Computed values

AlInZnZr [Pmmm], element: Zr by PBEsol, harmonic => ω_upper/ω_lower for the first phonon band gap (PBEsol, 1 if none) 1, harmonic ZPVE at the GGA-PBEsol level 31.3 meV per atom, vibrational contribution to the entropy at T = 298 K from DFT-PBEsol 131.6 J/(mol K), Zr-projected mean phonon frequency from PBEsol 174 1/cm, Zr-sublattice mean force constant with the PBEsol functional 177 N/m, one-dimensional root mean square displacement of zirconium atoms at 0 K (PBEsol) 0.0346 Å
GaAl2N3 [I4/mmm] by PET-OMAD-S (machine-learned potential) => S at 298.15 K 81.06 J/(mol K)
CsCl-type AgY by PET-OMAD-S (machine-learned potential) => average linear thermal expansion coefficient at 300 K 16.30 10⁻⁶/K, Grüneisen parameter at 300 K 1.875, isobaric heat capacity at 300 K 50.22 J/(mol K), S at 298.15 K 91.74 J/(mol K)
zircon-type thorium germanate (ThGeO4), element: Th by r2SCAN, harmonic, at constant volume => r2SCAN harmonic phonon heat capacity at 298 K 114.6 J/(mol K)
cubic VSrO3, double counting: following, kelvin: 600 by PBEsol+DMFT at 600 K, paramagnetic => calculated paramagnetic-phase band gap from dynamical mean-field theory 0.0 eV, ratio of the DMFT effective mass to the band mass 1.7, linear specific-heat coefficient γ (DMFT, per f.u.) 7.8 mJ/(mol K²), maximum persistent local magnetic moment along one axis in the paramagnetic state (DMFT) 0.4 Bohr magnetons, largest unscreened (instantaneous) local moment along one axis within DMFT 1.58 Bohr magnetons [experiment: VSrO3 (Pm-3m): Sommerfeld coefficient = 8.2 mJ/(mol K²) (from about 0.5 to 20 K, by heat-pulse calorimetry, on a polycrystal)]
germanium (Ge) by GGA-PBEsol => average linear thermal expansion coefficient at 300 K 6.012 10⁻⁶/K, Grüneisen parameter at 300 K 0.722, isobaric heat capacity at 300 K 23.23 J/(mol K), S at 298.15 K 32.52 J/(mol K) [experiment: linear thermal expansion coefficient = 6.1 10⁻⁶/K (cubic), Grüneisen parameter = 0.76 (high-temperature value, thermal expansion), heat capacity = 22.5 J/(mol K) (historical 1886 measurement), standard entropy = 31.09 J/(mol K) (cubic, 298.15 K)]
anti-rutile dititanium nitride (Ti2N) by GGA-PBEsol => lowest Γ-point phonon frequency excluding acoustic modes (imaginary reported as negative) 75.65 1/cm, average linear thermal expansion coefficient at 300 K 5.412 10⁻⁶/K, Grüneisen parameter at 300 K 1.325, isobaric heat capacity at 300 K 58.53 J/(mol K), S at 298.15 K 51.54 J/(mol K)
ZnHgS2 [R3m] by PET-OMAD-S (machine-learned potential) => lowest Γ-point phonon frequency excluding acoustic modes (imaginary reported as negative) 39.95 1/cm, average linear thermal expansion coefficient at 300 K 5.497 10⁻⁶/K, Grüneisen parameter at 300 K 0.619, isobaric heat capacity at 300 K 92.56 J/(mol K), S at 298.15 K 146.24 J/(mol K)